First-principles data

According to r2SCAN, fluorite-type barium difluoride has an E above hull of 0.0 meV/atom, a cohesive energy (E$_{coh}$) of 5.45 eV atom⁻¹ and a ρ$_{calc}$ of 4.90 g/cm³. When it is measured, the cohesive energy is 366.7 kcal/mol and the density is 4.9 g/cm³ (CaF2 type, powder, 300 K, X-ray diffraction).
According to r2SCAN+rVV10, gamma-elemental sulfur (P2/c) has a volume of 25.5 Å³/atom. Experiment gives it a volume of 26.34 Å³/atom (diffraction).
At the r2SCAN+U level, tetragonal CoRa$_3$O$_5$ (I4/mcm) shows a separation of the two highest valence bands in the VBM spin channel of 0.00 eV.
At the MACE-MPA-0 (machine-learned potential) level, GdSc5TeO12 (P1) shows an enthalpy of formation of -3.20 eV atom⁻¹.
At the r2SCAN level, an orthorhombic VMg$_2$BiO$_6$(010) slab (Cmcm) (terminated by 2 O over V, from the bulk band edges) shows a surface EA of 4.87 eV.
According to r2SCAN, tetragonal BiMgSrH (P4/nmm) has a hole effective mass m$_h$* in the (001) plane of 0.94 m_e and a m$_h$* (∥ c) of 0.18 m_e.
According to r2SCAN+rVV10, Cu(111) on ZrO2-ended BaZrO3(001) (cubic perovskite structure) (remark: this method failed a lab check: a work of adhesion's change between two substrates) has an interfacial cleavage energy of 1.09 J/m^2, a W$_{ad}$ (capped at 2γ_metal) of 1.09 J/m^2 and a contact angle of 114 deg.
According to optB88-vdW, cubic RhLaLiSb (F$\bar{4}$3m) has an enthalpy of formation of -0.77 eV atom⁻¹.
According to r2SCAN shifted to the HSE06 gap, orthorhombic Al$_3$CsP$_6$O$_{20}$ (Aea2) has a RI at 589 nm (along a) of 1.54, a refractive index along the b axis at 589 nm of 1.54 and a refractive index n$_c$ at 589 nm of 1.55.
According to PBEsol, tetragonal MoNb$_3$ (P4/mmm) has a near-Fermi-level density of states (DOS, window half-width ≈ 0.4 eV) of 1.096 states/eV per atom.
At the DD-RSH-CAM level, a $\mathrm{V_{N}}$ center in orthorhombic Li$_6$NBr$_3$ (Ibca) (Wyckoff site 8b, x = 0.25, y = 0.25, z = 0.25) shows an ε(+/3+) − E$_v$ of 2.03 eV and an E$_c$ − ε(+/3+) of 2.91 eV.
At the r2SCAN shifted to the HSE06 gap + spin-orbit coupling level, BiBr2F (Immm) shows a computed energy difference ΔE (absorption onset minus band gap) of 0.09 eV, a threshold energy for direct absorption of 10 per micrometer of 2.91 eV, a coefficient of direct absorption for 589 nm light of 0.00 per μm and a photovoltaic efficiency limit of a 0.5 μm film from direct optical transitions of 8.3 %.
At the r2SCAN level, orthorhombic Al$_2$Mg$_5$ (Ibam) shows a bulk modulus B of 48 GPa.
At the r2SCAN with HSE06 band edges level, a $\mathrm{V_{O}}$ center in monoclinic YScO$_4$ (Cm) (2a position, fractional coordinates 0.33, 0, 0.1, equilibrated with the crystal's decomposition phases) shows a ΔH$_f$ (E$_F$ = E$_{VBM}$ + E$_g$/2) of 0.11 eV.
At the r2SCAN + spin-orbit coupling level, electrons in Sr2ScAlSe5 (Cmc21) shows a S at carrier concentration 1e+18 cm⁻³ and T = 300 K of -467 μV K⁻¹, a S at carrier concentration 1e+19 cm⁻³ and T = 300 K of -274 μV K⁻¹ and a S at carrier concentration 1e+20 cm⁻³ and T = 300 K of -112 μV K⁻¹.
According to r2SCAN, hexagonal Al$_2$ZnMg$_3$Y$_3$ (P$\bar{6}$2m) has a C$_{abs}$/V of a small sphere in water (400–700 nm) of 19 μm²/μm³ and a C$_{abs}$/V of a small sphere in water (700–1350 nm) of 4.9 μm²/μm³.